First-principles data

At the r²SCAN level, orthorhombic In5Th3 (Cmcm) shows an elastic constant C44 of 33.4 GPa, an elastic constant C55 of 33.0 GPa and an elastic constant C66 of 27.0 GPa. At the r2SCAN+rVV10 level, GeSbSe glass (atomic ratio Ge:Sb:Se = 44:24:32) (remark: a learned potential made the glass; this method failed its lab check; its conductivities tend to be low) shows a thermal conductivity (Allen-Feldman, 300 K) of 0.192 W m-1 K-1 and a thermal diffusivity α at room temperature of 0.133 mm²/s. According to r2SCAN+U, monoclinic Ag3FeAs2O8 (C2/m) has an elastic constant C46 of 28.9 GPa. According to r²SCAN, monoclinic Pt2CoMo (C2/m) has a volume of 14.2 Å^3/atom. According to r²SCAN, monoclinic RhLa2Si2 (C2/m) has an elastic constant C46 of -4.0 GPa. According to r²SCAN, hexagonal SnPtCe (P-62m) has a maximum ρλ over the transport axes of 81.4 ×10⁻¹⁶ Ω m² and a current spin polarisation P of -10 %. According to GGA-PBEsol, monoclinic Au2Ba4SbP (P2/m) has a bulk modulus K of 21 GPa. According to r²SCAN, monoclinic Bi2Sn3In7 (P2/m) has an imaginary dielectric function ε2 (interband only) at 3 eV of 8.0 and an imaginary dielectric function ε2 (interband only) at 5 eV of 1.7. According to r2SCAN+rVV10, orthorhombic BiInMg3 (Cmcm) has an imaginary dielectric function ε2 (interband only) at 0.5 eV of 63, an imaginary dielectric function ε2 (interband only) at 0.75 eV of 66, an imaginary dielectric function ε2 (interband only) at 1 eV of 54, an imaginary dielectric function ε2 (interband only) at 1.25 eV of 52, an imaginary dielectric function ε2 (interband only) at 1.5 eV of 43 and an imaginary dielectric function ε2 (interband only) at 2 eV of 26. According to HSE, trigonal Mn3SeI7 (P3m1) has a calculated band gap in one spin channel of 2.94 eV. At the GGA-PBEsol level, alpha-NiS (-2.25% equibiaxial strain in (0001)) (remark: doubtful) shows a Fermi velocity averaged over the Fermi surface of 3.587 10⁵ m/s. At the HSE level, trigonal MnSb2O6 (P321) shows a calculated smallest valence-to-conduction band separation at the same k-point of 1.95 eV and a calculated Eg^SOC of 1.96 eV. Measurements on MnSb2O6 (P321) find a band gap of 1.78 eV (nanostructure, photoacoustic spectroscopy). At the r2SCAN+rVV10 level, Cs2NaAs (P63/mmc) shows a volume of 39.0 Å^3/atom. At the r²SCAN level, 1T-PtTe2 (-0.8% equibiaxial strain in (0001)) (remark: doubtful) shows a lattice parameter c of 5.612 angstrom. In experiments on unstrained PtTe2 (hexagonal, P-3m1), a = 4, c = 5.19 Å. At the HSE level, tetragonal GaInAg2Te4 (I-42m) shows a calculated electronic band gap of 0.65 eV. When AgGa0.5In0.5Te2 (alloy, I-42d) is measured, the band gap is 1.14 eV (film, optical absorption). According to r²SCAN, orthorhombic Ag3YCa2 (Cmmm) has an electric field gradient Vzz at Ca of 0.59 ×10²¹ V/m², an electric field gradient asymmetry η at the calcium nucleus of 0.11, an abs(CQ) for Ca of 0.578 MHz, a highest pure quadrupole resonance frequency of calcium of 0.124 MHz, an electric field gradient Vzz at Y of -2.32 ×10²¹ V/m² and an electric field gradient asymmetry η at the yttrium nucleus of 0.15.